Simulation summary

cesium barium titanium fluoride CsBa2Ti2F11 (I-4m2, No. 119); HSE06; calculated least direct gap 3.26 eV
cadmium indium chloride CdIn2Cl6 (R3, No. 146); HSE06; calculated least direct gap 2.55 eV; calculated band gap with spin-orbit coupling 1.67 eV
B20 RuSi; HSE06; calculated least direct gap 0.83 eV; density 8.35 g/cm³; energy above competing phases -105 meV/atom [measured: band gap 0.31 eV (activated resistivity), density 8.25 g/cm³ (FeSi type)]
strontium gadolinium copper selenide SrGdCuSe3 (Pnma, No. 62); r²SCAN+rVV10; calculated least direct gap 1.33 eV
Ba3Sr2Ti5O15 (C2/m); B3LYP; calculated least direct gap 3.65 eV [measured: Ba0.6Sr0.4TiO3 (alloy, Pm-3m): smallest direct gap 3.55 eV (film, optical transmission)]
Ba2OSe (Cmc21); HSE06; calculated least direct gap 3.08 eV; calculated band gap with spin-orbit coupling 2.96 eV
bismuth magnesium tin oxide Bi2MgSnO6 (R3, No. 146); HSE06; calculated least direct gap 4.48 eV; calculated band gap with spin-orbit coupling 3.80 eV
C2H6N4O4PRb (Fdd2, No. 43); r²SCAN+rVV10; calculated least direct gap 5.93 eV
Li2GdSiN3 (C2/m, No. 12); HSE06; calculated least direct gap 3.54 eV; calculated band gap with spin-orbit coupling 3.29 eV
AgHg3Ti3NbO12 (R3); r²SCANh; calculated least direct gap 3.02 eV; calculated band gap with spin-orbit coupling 2.91 eV; density 8.18 g/cm³; energy above competing phases 63 meV/atom
KBa2TeO6 (P2_1/c, No. 14); HSE06; calculated least direct gap 0.76 eV
zinc tin fluoride ZnSnF4 (C2/c, No. 15); HSE06; calculated least direct gap 4.51 eV; calculated band gap with spin-orbit coupling 4.16 eV; calculated least direct gap with spin-orbit coupling 4.49 eV
lithium lutetium arsenide Li3LuAs2 (P-3m1, No. 164); HSE06; calculated least direct gap 1.96 eV; calculated band gap with spin-orbit coupling 0.61 eV
CuNiCoF6 (C2/c); HSE06; calculated least direct gap 4.02 eV
Ba2LaCu2TaO8 (P4/mmm, No. 123); HSE06; calculated least direct gap 3.07 eV; calculated band gap with spin-orbit coupling 2.63 eV
La2BN3 (P2_1/c, No. 14); r2SCAN; calculated least direct gap 1.62 eV
SrIr4Ga2Ge4 (I-42m); r2SCAN; calculated least direct gap 0.50 eV; calculated band gap with spin-orbit coupling 0.00 eV
cubic BAs; HSE06; calculated least direct gap 4.11 eV; calculated band gap with spin-orbit coupling 1.75 eV [measured: smallest direct gap 4.12 eV (zinc blende, 300 K, spectroscopic ellipsometry), band gap 1.83 eV (zincblende, single crystal, UV-Vis transmission)]
calcium oxide CaO2 (Immm, No. 71); r2SCAN; calculated least direct gap 3.03 eV
magnesium cobalt iron oxide MgCoFe4O8 (R3m, No. 160); HSE06; calculated least direct gap 2.65 eV
C10H11NTe (P-1, No. 2); HSE06; calculated least direct gap 3.82 eV; calculated band gap with spin-orbit coupling 3.78 eV; calculated least direct gap with spin-orbit coupling 3.82 eV
Fe2GeI8 (C2/m); HSE06; calculated least direct gap 1.72 eV; calculated band gap with spin-orbit coupling 1.66 eV
Ba3In2O5Se (P4/mmm, No. 123); HSE06; calculated least direct gap 1.47 eV; calculated band gap with spin-orbit coupling 1.32 eV; calculated least direct gap with spin-orbit coupling 1.32 eV
orthoferrite SmFeO3 (Pnma); HSE06+D3 (remark: 4f levels left out); calculated least direct gap 3.61 eV [measured: optical gap 2.06 eV]